DFT results

Q: What does PBEsol, at 300 K with vibrations give for Ho3InN (space group Pm-3m)?
A: The finite-temperature volume V at room temperature (DFT-PBEsol, vibrations included) is 21.23 Å3/atom.
Experimentally, it has a volume of 21.59 Å³/atom (diffraction).

Task: estimate the DFT-r2SCAN result for rhombohedral BiFeO3 (space group R3c).
Answer: net spin moment 0.00 μB per atom
As measured, BiFeO3 (perovskite) has a saturation moment per atom of 0.01 μB (in a saturating field, 5 K, weak ferromagnetism of canted antiferromagnet, epitaxial film, SQUID magnetometry).

Q: What does DFT-r2SCAN give for GdAcIr3Ga (space group R3m)?
A: The mass per unit volume is 14.86 g cm⁻³, the E_coh per atom is 6.01 eV/atom and the N(E_F) is 0.36 per eV per atom.

Q: What does Boltzmann equation in r2SCAN give for CaSc2S4 (space group C2/m) (temperature: 300)?
A: The r2SCAN BTE lattice thermal conductivity at room temperature, averaged over x, y and z is 4.51 W m-1 K-1, the minimum over directions of the r2SCAN lattice thermal conductivity (LTC) at room temperature is 1.96 W m-1 K-1, the κ_L,max/κ_L,min (r2SCAN, 300 K) is 3.5, the mean phonon Γ/ω (r2SCAN, 300 K) is 1.3 % and the ratio of coherence conductivity κ_c to total lattice thermal conductivity κ_L at room temperature (BTE with the r2SCAN functional) is 6 %.

Q: What does PET-MAD-S 1.6 (machine-learned potential) give for yttrium hypocarbide (space group R-3m) ((0001) biaxial strain, ε = -2%)?
A: The volume per atom is 22.6 Å3/atom.
As measured, unstrained Y2C (R-3m) has a volume of 22.71 Å³/atom (diffraction).

Q: What does DFT-r2SCAN give for Cs2AgMoCl6 (space group Fm-3m)?
A: The volume per atom is 28.1 Å3/atom.

Task: estimate the DFT-r2SCAN result for LiFeF3 (space group Cmc2_1).
Answer: calculated E_gap 1.19 eV

Q: What does DFT-r2SCAN give for CuZnO2 (space group P42/mmc)?
A: The volume per atom is 11.4 Å3/atom.